Compound	Space group	Case	Method	Remark	Result	lab value
R32 Ni3Se2(10-11) deposited on Fm-3m LaSe(100)	-	-	r²SCAN+rVV10	-	work of separation 1.65 J/m²; shortest distance across 2.56 Å; contact potential 2.29 eV	-
Si0.4B0.34Al0.26O1.7 glass	-	-	r²SCAN with HSE06's shift	a learned potential made the glass	calculated Tauc gap 7.060 eV; refractive index at 633 nm 1.468	-
C7Y4(010) surface	#14	top layer Y, then Y and C, from the bulk band edges	r²SCAN	-	surface ionization energy 3.65 eV	-
FeLa3Sn	#99	-	N12	-	lowest optical phonon at the zone centre (negative if imaginary) 22.89 cm⁻¹	-
CoIrLa6Sn2	#12	-	r²SCAN	-	resistivity times mean free path along worst axis 37.2 ×10⁻¹⁶ Ω m²	-
Se5Ti	#11	-	r²SCAN+D4	-	share of sunlight that a flat surface absorbs 58 %; plasmonic quality −ε1/ε2 at 633 nm 0.20; reflectance at 633 nm 49 %; contrast of the reflectance between polarisations at 633 nm 41 points	-
Bi2OS2	#72	-	r²SCAN+D3(BJ)	-	lowest optical phonon at the zone centre (negative if imaginary) -69.15 cm⁻¹; mean electronic relative permittivity 11.77; long-wavelength refractive index (mean over directions) 3.430	-
Ca2Ta2O7	Fd-3m	-	LAK	-	volume 13.1 Å³/atom	volume = 12.67 Å³/atom (diffraction)
amorphous Ti53Ga30Si17 oxide	-	-	r²SCAN	a learned potential made the glass	static dielectric constant 16.470	-
spinel ZnGa2O4	Fd-3m	-	r²SCAN+D4	without LO-TO splitting	highest zone-center phonon 717 cm-1	highest zone-centre phonon = 706 cm⁻¹ (powder, Raman)
BiInPd2Ti2(101) surface	#122	top layer Pd, then TiBi, Pd and TiIn and, on the other side, top layer TiBi, then Pd and TiIn	r²SCAN	-	mean surface energy 1.43 J/m²; mean tensile surface stress averaged over directions 1.5 N/m	-
TiAsTe	Immm	-	HSE06 with spin–orbit coupling	-	undoped conductivity over relaxation time (a, 300 K) 54 ×10¹⁸ per Ω m s; undoped conductivity over relaxation time (a, 600 K) 58 ×10¹⁸ per Ω m s; undoped conductivity over relaxation time (a, 900 K) 64 ×10¹⁸ per Ω m s; undoped conductivity over relaxation time (b, 300 K) 18 ×10¹⁸ per Ω m s; undoped conductivity over relaxation time (b, 600 K) 20 ×10¹⁸ per Ω m s; undoped conductivity over relaxation time (b, 900 K) 24 ×10¹⁸ per Ω m s	-
HgInPSe	#160	-	r²SCAN+rVV10	-	field gradient Vzz (In) 7.85 ×10²¹ V/m²; field gradient's asymmetry (In) 0.00; quadrupole coupling size (In) 147 MHz; highest NQR line (In) 24.4 MHz; field gradient Vzz (P) 0.91 ×10²¹ V/m²; field gradient's asymmetry (P) 0.00	-
GeMn2	#194	uniaxial strain ∥ [0001]: -2%	mBEEF	doubtful	energy relative to the unstrained cell 5.619 meV/atom; uniaxial stress, positive in tension -1.938 GPa	-
zinc-blende SZn	-	migration of the gallium interstitial, q=+1	RPA+ on HSE06's orbitals	this method missed its lab check	migration barrier (in all three dimensions) 0.27 eV	-
Fe2MoO4	#12	-	HSE06	-	calculated least direct gap 1.75 eV	-
C54 Si2Ti	#70	-	r²SCAN	-	elongation of the equilibrium shape 1.08; flatness of the equilibrium shape 1.166; share of the equilibrium shape on its main form of face 57 %; mean surface energy of the equilibrium shape 1.76 J/m²; formation energy of a 5 nm particle -0.329 eV per atom; sphericity of the equilibrium shape 0.94	-
Au3CuLa3	#44	-	r²SCAN	-	interband ε2 (0.5 eV) 74; interband ε2 (0.75 eV) 68; interband ε2 (1 eV) 42; interband ε2 (1.25 eV) 29; interband ε2 (1.5 eV) 22; interband ε2 (2 eV) 11	-
orthorhombic FeSi2	-	-	r²SCAN with spin–orbit coupling	The undoped crystal's own electrons and holes change the coefficient by 10 μV/K or more up to 10¹⁹ per cm³ at 900 K, and the second set's often at heavier doping and lower temperature too. Those values hang on the gap, and on giving electrons and holes the same relaxation time. HSE06 gives these bands a gap of 1.60 eV	undoped Seebeck coefficient (600 K) 532 μV/K; undoped Seebeck coefficient (900 K) 254 μV/K	-
Co2FePb	#225	lattice fixed to that of FeCo2Ge	PBEsol+DMFT	-	largest lasting moment of a d shell in the paramagnet 2.450 μB; largest instantaneous moment of a d shell 2.655 μB	-
Ru4Si3Ti	#141	-	a learned potential, harmonic, on a structure that the potential relaxed and DFT didn't	-	lowest optical phonon at Γ (negative if imaginary) by a learned potential 92 cm⁻¹; highest phonon at Γ without the LO shift by a learned potential 462 cm⁻¹; lowest phonon among the waves that double the cell (negative if imaginary) by a learned potential 77 cm⁻¹; most imaginary phonon (negative, or 0 if there is none) by a learned potential 0 cm⁻¹; top of the phonon spectrum by a learned potential 462 cm⁻¹; mean phonon frequency by a learned potential 251 cm⁻¹	-
Au5Li6Na(100) surface	#71	-	r²SCAN	-	work function 3.20 eV	-
CsPrS2	#166	praseodymium-site vacancy (V_Pr), optimal growth conditions for forming the defect	r²SCAN+rVV10 with HSE06 band edges	further charges may be stable	formation energy with Fermi level at valence band top (charge +3) 1.02 eV; formation energy with Fermi level at valence band top (charge +2) 1.77 eV; formation energy with Fermi level at valence band top (charge +1) 2.33 eV; formation energy with Fermi level at valence band top (charge 0) 3.89 eV; formation energy with Fermi level at valence band top (charge -1) 4.96 eV; formation energy with Fermi level at valence band top (charge -2) 6.24 eV	-
CoO6Sr2Te	#2	-	r²SCAN+U	-	electron density of states mass 0.42 m_e; effective density of conduction states at 300 K 6.8e+18 per cm³; distance to the next conduction band of its spin 0.87 eV; hole mass 3.4 m_e; hole density of states mass 3.2 m_e; effective density of valence states at 300 K 1.4e+20 per cm³	-